{"compound": "Cu2HfP2", "space_group": "P-3m1", "method": "PBEsol", "volume [Å³/atom]": 14.8}
{"compound": "YCo2Sb2", "space_group": "I4/mmm", "system": "121Sb Mössbauer spectrum", "method": "r2SCAN", "isomer shift against InSb (Sb) [mm/s]": 2.10, "quadrupole coupling (Sb) [mm/s]": -8.02, "field gradient Vzz (Sb) [×10²¹ V/m²]": 18.3, "field gradient's asymmetry (Sb)": 0.00}
{"compound": "MgFeVO4", "space_group": "P4_1", "method": "r2SCAN+U", "computed least direct gap [eV]": 1.00}
{"compound": "Pt(100) deposited on Hf3AlN(001), coincidence cell 2", "method": "r2SCAN+rVV10", "work of separation [J/m²]": 6.09, "shortest distance across [Å]": 2.41, "contact potential [eV]": 1.82}
{"compound": "GeSb6Te10", "space_group": "R-3m", "method": "r2SCAN+rVV10", "cohesive energy [eV/atom]": 2.82, "density [g/cm³]": 6.34, "formation energy with spin-orbit coupling [eV/atom]": -0.114, "measured": "density = 6.512 g/cm³ (trigonal, X-ray density), formation enthalpy = -191.51 kJ/mol (layered tetradymite-like, 298 K, silver-saturated, extrapolated from 455-505 K, EMF of galvanic cells)"}
{"compound": "Ba2CrAmO6", "space_group": "Fm-3m", "method": "r2SCAN+U", "electrons per atom (filled shells, Am 5f)": 5.8, "band centre from the valence band top (filled shells, Am 5f) [eV]": -1.73, "electrons per atom (filled shells, O 2p)": 4.9, "band centre from the valence band top (filled shells, O 2p) [eV]": -2.66}
{"compound": "MnVF4", "space_group": "Cmmm", "method": "r2SCAN+U", "remark": "without LO-TO splitting", "highest zone-center phonon frequency [cm-1]": 486}
{"compound": "MoFe5", "space_group": "F-43m", "method": "r2SCAN", "reflectance (450 nm) [%]": 53, "reflectance (550 nm) [%]": 59, "reflectance (633 nm) [%]": 62, "reflectance (650 nm) [%]": 62}
{"compound": "olivine-type Mg2GeS4", "system": "holes", "method": "HSE06 + SOC", "Seebeck coefficient at 300 K (doping 1e+18 per cm³) [μV/K]": 614, "Seebeck coefficient at 300 K (doping 1e+19 per cm³) [μV/K]": 417, "Seebeck coefficient at 300 K (doping 1e+20 per cm³) [μV/K]": 232, "Seebeck coefficient at 300 K (doping 1e+21 per cm³) [μV/K]": 88}
{"compound": "Mn2Co4SiAs", "space_group": "P4/mmm", "method": "r2SCAN", "formation energy [eV/atom]": -0.35}
{"compound": "Tl3OCl", "space_group": "P6_3/mmc", "method": "r2SCAN+rVV10", "electron density of states mass [m_e]": 0.96, "effective density of conduction states at 300 K [per cm³]": 2.4e+19, "distance to the next conduction band [eV]": 0.32, "hole mass [m_e]": 0.50, "hole density of states mass [m_e]": 1.4, "effective density of valence states at 300 K [per cm³]": 4e+19}
{"compound": "Ag2NiF8", "space_group": "P21/c", "method": "r2SCAN+U shifted to the HSE06 gap", "refractive index at long wavelengths": 1.97, "electronic permittivity": 3.87, "refractive index at 589 nm": 2.21, "birefringence at long wavelengths": 0.528, "birefringence at 589 nm": 0.727, "onset of direct absorption at 1 per μm [eV]": 2.31}
{"compound": "PdHfTe2", "space_group": "P2_1/c", "method": "r2SCAN+rVV10", "field gradient Vzz (Hf) [×10²¹ V/m²]": -18.4, "field gradient's asymmetry (Hf)": 0.97, "quadrupole coupling size (Hf) [MHz]": 1499, "highest NQR line (Hf) [MHz]": 289}
{"compound": "La2CuIn8", "space_group": "P4/mmm", "method": "r2SCAN", "mean Bader basin volume (La) [Å³]": 23.5, "mean Bader basin volume (Cu) [Å³]": 16.9, "mean Bader basin volume (In) [Å³]": 27.0}
{"compound": "CaLa2Ga6", "space_group": "P6/mmm", "method": "r2SCAN", "mean Bader charge (Ca) [e]": 1.41, "mean Bader charge (La) [e]": 1.47, "mean Bader charge (Ga) [e]": -0.72}
{"compound": "Mg5Ga4Sn", "space_group": "P4/mmm", "method": "r2SCAN", "nearest neighbours (Mg–Ga) [Å]": 2.91, "nearest neighbours (Sn–Sn) [Å]": 3.11}
{"compound": "TaMn", "space_group": "Pm-3m", "method": "r2SCAN", "computed band gap [eV]": 0.00}
{"compound": "W3Se2Te4", "space_group": "P3m1", "system": "+1.6% uniaxial strain along [1-100]", "method": "r2SCAN+rVV10", "lattice constant a [Å]": 3.497, "lattice constant c [Å]": 21.47, "density [g/cm³]": 8.994, "mean distance to the nearest neighbour [Å]": 2.664, "shortest distance from Se to its first shell of neighbours [Å]": 2.569, "longest distance from Se to its first shell of neighbours [Å]": 2.585}
{"compound": "Sr6Te5Se", "space_group": "C2/m", "method": "HSE06", "computed band gap [eV]": 2.49}
{"compound": "YNiAu4", "space_group": "F-43m", "method": "HSE06", "density of states within about 0.2 eV of the Fermi level [states/eV per atom]": 0.530}
{"compound": "C2H5FeN2O2S", "space_group": "P2_1/c", "method": "r2SCAN+rVV10", "electron density of states mass [m_e]": 17, "effective density of conduction states at 300 K [per cm³]": 1.8e+21, "distance to the next conduction band of its spin [eV]": 0.00, "hole mass [m_e]": 5.4, "hole density of states mass [m_e]": 5.7, "effective density of valence states at 300 K [per cm³]": 3.4e+20}
{"compound": "Ni2B on InGaAs2(001)", "method": "r2SCAN", "interface energy [J/m²]": 1.30}
{"compound": "ScZrAuZn", "space_group": "P4mm", "system": "Mn substituting for Zr, 1 in 8", "method": "PBEsol", "lattice constant a [Å]": 3.343, "lattice constant c [Å]": 6.527, "mean distance from the doped site to its 14 nearest neighbours [Å]": 3.015, "change in volume per atom [%]": -1.002}
{"compound": "HfAu2", "space_group": "I4/mmm", "method": "r2SCAN", "rms displacement along one axis at 0 K (Hf) [Å]": 0.031, "rms displacement along one axis at 0 K (Au) [Å]": 0.033}
{"compound": "LiIO3", "space_group": "P6_3", "system": "+1% uniaxial strain along [0001]", "method": "PBEsol", "lowest optical phonon at the zone centre (negative if imaginary) [cm⁻¹]": 108.7, "mean electronic relative permittivity": 4.037, "long-wavelength refractive index (mean over directions)": 2.009, "birefringence (extraordinary less ordinary index)": -0.129, "measured": "unstrained LiIO3 (P63): electronic permittivity = 3.61 (in the basal plane, measured optical dielectric tensor), refractive index = 1.86 (single crystal); unstrained LiIO3 (α, P63): size of the birefringence = 0.1406 (single crystal, at 1060 nm)"}
{"compound": "Ca5RhAu4", "space_group": "P4/mmm", "method": "r2SCAN", "states at the Fermi level per eV per atom of its element (Ca 3d)": 0.53, "states at the Fermi level per eV per atom of its element (Rh 4d)": 0.40, "states at the Fermi level per eV per atom of its element (Au 5d)": 0.042}
{"compound": "LaPdSbO6", "space_group": "P312", "system": "W_Sb", "method": "r2SCAN with HSE06 band edges", "zero phonon line (hole capture at charge 0) [eV]": 2.54, "relaxation energy (hole capture at charge 0) [eV]": 1.23, "mean phonon energy (hole capture at charge 0) [meV]": 46, "lower bound on the Huang Rhys factor (hole capture at charge 0)": 26.9, "classical barrier to nonradiative capture (hole capture at charge 0) [eV]": 0.35, "emission peak if radiative (hole capture at charge 0) [eV]": 1.31}
{"compound": "SrAg2MnV2O8", "space_group": "C2/c", "system": "(001) surface plane, half a plane of SrO2 termination above V, O, AgO, O, Mn, O, AgO, O, V, SrO2 and V", "method": "r2SCAN+U", "surface energy [J/m2]": 0.71}
{"compound": "CdSTe (Te content 43.75%)/ZnTe, (001) orientation, at the in-plane lattice constant of ZnTe", "method": "HSE06 + SOC", "electron barrier from the first layer into the second [eV]": 1.128, "hole barrier from the first layer into the second [eV]": -0.433, "computed first layer's gap [eV]": 1.293, "computed second layer's gap [eV]": 1.989}
{"compound": "ZrO2", "space_group": "Pca2_1", "method": "r2SCAN", "energy above hull [meV/atom]": 17, "cohesive energy [eV/atom]": 7.52, "density [g/cm³]": 5.99, "measured": "ZrO2 (P21/c): cohesive energy = 7.59 eV per atom (atomization enthalpy at 298 K, from measured heats, thermochemical cycle); ZrO2 (phase not stated): density = 5.76 g/cm³"}
{"compound": "Nb4Mn", "space_group": "I4/m", "method": "HISS", "lowest optical phonon at the zone centre (negative if imaginary) [cm⁻¹]": 155.6}
{"compound": "TaTcIrAl", "space_group": "F-43m", "method": "r2SCAN", "formation energy [eV/atom]": -0.83}